First-principles data

1. F-43m AlSb(110) on P-4m2 InGaSb2(112) [zincblende (110)]: r2SCAN+rVV10 work of separation (WoS) 1.35 J/m², shortest cross-interface distance d_min 2.66 Å, potential step due to the interface dipole 0.07 eV
2. Ba2OSe (Pnma, No. 62): hybrid DFT (HSE06) calculated minimum vertical gap between the valence and conduction bands 2.98 eV, calculated band gap including spin-orbit coupling 2.96 eV
3. K2ZnSiSe4 (Fddd, No. 70): r2SCAN+rVV10 energy separation ΔE to the next valence band 0.00 eV
4. La6GeSb5 (C2/m, No. 12): r2SCAN+rVV10 D(EF) with spin-orbit interaction 0.43 per eV per atom
5. L12 TiPd3, +1.5% [111] uniaxial strain: hybrid DFT (HSE06) lowest ω_opt(Γ) (< 0 if imaginary) 111.2 cm^-1
6. Rb4OBr2 (I4/mmm, No. 139): r2SCAN+rVV10 average Bader volume of Rb 29.2 Å³, average Bader volume of O 19.3 Å³, average Bader volume of Br 49.8 Å³
7. ordered Mg0.2Cd0.8Se (I-4, No. 82), magnesium vacancy (V_Mg): hybrid DFT (HSE06) (remark: further charges may be stable) (+2/0) thermodynamic transition level above the valence band edge 0.64 eV, (+2/0) thermodynamic transition level below the conduction band edge 1.30 eV, (0/-2) thermodynamic transition level above the valence band edge 0.93 eV, (0/-2) thermodynamic transition level below the conduction band edge 1.01 eV
8. ordered In1.5Ga0.5O3 (Cmc21, No. 36): DFT (r2SCAN) distance to the convex hull 83 meV per atom, cohesive energy per atom 4.54 eV atom⁻¹, volumetric mass density 6.99 g cm⁻³
9. Pt5Pd (Cmmm, No. 65): hybrid DFT (HSE06) lowest ω_opt(Γ) (< 0 if imaginary) 103.2 cm^-1
10. RbCeFeS3 (Cmcm, No. 63): r2SCAN+rVV10 magnetic moment at the Ce site -0.77 μ_B, magnetic moment at the Fe site 3.22 μ_B
11. Ag4Si (P-421c, No. 114): DFT (r2SCAN) worst-axis ρ0λ 110 ×10⁻¹⁶ Ω m²
12. AgAlGe2O6 (C2/c, No. 15), substitutional nitrogen on the oxygen site (N_O), 8f (0.15, 0.46, 0.47): DD-RSH-CAM (remark: further charges may be stable) (+1/0) thermodynamic transition level above the valence band edge 1.09 eV, (+1/0) thermodynamic transition level below the conduction band edge 4.44 eV, (0/-1) thermodynamic transition level above the valence band edge 3.21 eV, (0/-1) thermodynamic transition level below the conduction band edge 2.31 eV
13. RhPdSn (Pnma, No. 62): DFT (r2SCAN) unscreened intraband plasma energy 4.15 eV, lowest of the three principal unscreened plasma energies 3.73 eV, lowest-energy plasmon 19.03 eV, plasmonic figure of merit −ε′/ε″ at 633 nm 0.18, percentage of solar radiation absorbed by an opaque slab 41 %, visible light transmission (VLT) through a 10 nm film 28 %
14. Cd2Zn4SeS5 (P1, No. 1): DFT (r2SCAN) calculated band gap Eg 2.02 eV
15. Ca4AsNTe (Cmcm, No. 63): r2SCAN+rVV10 unsigned quadrupole coupling constant (QCC) of N 0.908 MHz, highest nuclear quadrupole resonance frequency of nitrogen 0.702 MHz, tellurium electric field gradient (Vzz) -6.02 ×10²¹ V/m², Te-site field-gradient asymmetry parameter 0.26
16. La2Y3In (Cmmm): DFT (r2SCAN) bulk elastic modulus 36 GPa
17. CaY2O4 (Pnma, No. 62): a search for surface states (r2SCAN) calculated energy range of the band gap covered by surface states 0.11 eV, calculated in-gap extent of occupied surface states above the bulk VBM 0.05 eV, calculated extent of unoccupied surface states into the band gap 0.06 eV
18. Ba2AuScO6 (R-3m, No. 166): DFT (r2SCAN) average Bader volume of Ba 22.8 Å³, average Bader volume of Au 11.5 Å³, average Bader volume of Sc 8.1 Å³, average Bader volume of O 13.2 Å³
19. alpha-Sn (Fd-3m, No. 227): DFT-LDA stiffness matrix element C33 66.9 GPa, stiffness matrix element C44 30.2 GPa, stiffness matrix element C66 30.2 GPa; vs expt.: C44 32 GPa (inelastic neutron scattering data)
20. Cu2ZrS3 (P21/m): r2SCAN+rVV10 calculated minimum vertical gap between the valence and conduction bands 0.74 eV
21. ordered Mg0.5Cd0.5S (Cm, No. 8), conduction electrons: HSE06+SOC absolute Seebeck coefficient S(T = 900 K) at doping level N = 1e+18 cm⁻³ -454 uV/K, absolute Seebeck coefficient S(T = 900 K) at doping level N = 1e+19 cm⁻³ -260 uV/K, absolute Seebeck coefficient S(T = 900 K) at doping level N = 1e+20 cm⁻³ -100 uV/K
22. YAlIn2F8 (P-1): hybrid DFT (HSE06) calculated band gap Eg 3.40 eV
23. ordered Sr3Mg0.5Zn0.5 (I4/mmm, No. 139): DFT (r2SCAN) distance to the convex hull 42 meV per atom, cohesive energy per atom 1.77 eV atom⁻¹, volumetric mass density 2.88 g cm⁻³
24. SeOF2 (P1, No. 1): rVV10 lowest ω_opt(Γ) (< 0 if imaginary) 100.8 cm^-1